First-principles data

According to r2SCAN+rVV10, HfSiTe (space group P4/nmm) has a mean atomic volume of 22.1 Å³/atom. In experiments on HfSiTe (P4/nmm), the volume is 21.84 Å³/atom (diffraction).
At the HSEsol level, galena (PbS) (space group Fm-3m) shows a mean atomic volume of 25.6 Å³/atom. Measurements on PbS (Fm-3m) find a volume of 25.91 Å³/atom (150 K, diffraction).
According to r2SCAN+rVV10, Cs2AgRhCl6 (space group #123) has a mean atomic volume of 25.9 Å³/atom.
According to PW91, CsHgBr3 (space group Pm-3m) has a mean atomic volume of 36.8 Å³/atom. In experiments on it, the volume is 38.42 Å³/atom (diffraction).
According to PET-OMAD-S (machine-learned potential), α-NiS has a mean atomic volume of 12.7 Å³/atom. In the lab, NiS (P63/mmc) shows a volume of 13.71 Å³/atom (300 K, diffraction).
According to DFT-PBEsol, BaSr (space group #187) has a mean atomic volume of 54.9 Å³/atom.
At the DFT-r2SCAN level, Ba4Fe4O11 (space group Cmmm) shows a mean atomic volume of 13.2 Å³/atom.
According to DFT-PBEsol, B2 RuTi (space group Pm-3m) has a mean atomic volume of 14.1 Å³/atom. Experiment gives it a volume of 14.42 Å³/atom (diffraction).
At the MACE-MPA-0+D3(BJ) (machine-learned potential) level, In2AlGa5O12 (space group #1) shows a mean atomic volume of 11.4 Å³/atom.
According to DFT-PBE, L21 Rh2MnAl has a mean atomic volume of 13.8 Å³/atom.
According to DFT (LDA), AlB2N2P (space group #156) has a mean atomic volume of 9.3 Å³/atom.
According to HSE06+D3, HgIn2Se4 (space group #11) has a mean atomic volume of 27.1 Å³/atom. As measured, HgIn2Se4 (I-4) has a volume of 28.00 Å³/atom (diffraction).
According to DFT-PBEsol, YSi2 (space group #191) has a mean atomic volume of 18.6 Å³/atom. As measured, YSi2 (P6/mmm) has a volume of 17.71 Å³/atom (diffraction).
At the DFT-PBEsol level, ZnSe (space group #36) shows a mean atomic volume of 22.4 Å³/atom. Measurements on ZnSe (F-43m) find a volume of 22.76 Å³/atom (diffraction).
At the r2SCAN+rVV10 level, Sr2AgPI2 (space group #194) shows a mean atomic volume of 33.0 Å³/atom.
According to r2SCAN+D4, PtC2O2I2 (space group Cmce) has a mean atomic volume of 27.8 Å³/atom.
According to SevenNet-l3i5 (machine-learned potential), Pd (space group Fm-3m) has a mean atomic volume of 15.5 Å³/atom. When it is measured, the volume is 14.75 Å³/atom (diffraction).
According to DFT-r2SCAN, HfZn3 (space group #225) has a mean atomic volume of 15.7 Å³/atom.
At the DFT-r2SCAN level, CuMg3O4 (space group Pm-3m) shows a mean atomic volume of 9.3 Å³/atom.
At the DFT-PBEsol level, SbAgSn2Bi2 (space group #187) shows a mean atomic volume of 26.4 Å³/atom.
According to r2SCAN+U, Li3UO4 (space group #139) has a mean atomic volume of 10.5 Å³/atom.
According to DFT-PBE, Lu3Pu2B4 (space group #164) has a mean atomic volume of 15.9 Å³/atom.
According to r2SCAN+rVV10, TlLuF6 (space group #187) has a mean atomic volume of 11.2 Å³/atom.
According to DFT-PBEsol, Heusler HfPd2Al has a mean atomic volume of 16.0 Å³/atom.
At the DFT-r2SCAN level, CoAlO3 (space group #155) shows a mean atomic volume of 8.5 Å³/atom.
According to DFT-r2SCAN, BaCN2 (space group #58) has a mean atomic volume of 19.4 Å³/atom.
According to r2SCAN+U, LiMnTiO4 (space group #12) has a mean atomic volume of 10.7 Å³/atom.
According to HSE06+D3, OsSe2 (space group #205) has a mean atomic volume of 16.9 Å³/atom. Experiment gives it a volume of 17.52 Å³/atom (diffraction).
According to r2SCAN+rVV10, Ga2S3 (space group #148) has a mean atomic volume of 18.5 Å³/atom. When Ga2S3 (Cc) is measured, the volume is 21.34 Å³/atom (294 K, diffraction).
At the PET-MAD-S 1.6 (machine-learned potential) level, rutile ZnF2 (space group #136) (at 4 GPa) shows a mean atomic volume of 11.2 Å³/atom. Measurements on ZnF2 (P42/mnm) at ambient pressure find a volume of 11.56 Å³/atom (293 K, diffraction).
At the DFT-r2SCAN level, CsAl(SO4)2 (space group P-3m1) shows a mean atomic volume of 15.4 Å³/atom.
At the DFT-PBEsol level, CdAs2 (space group #98) shows a mean atomic volume of 24.7 Å³/atom.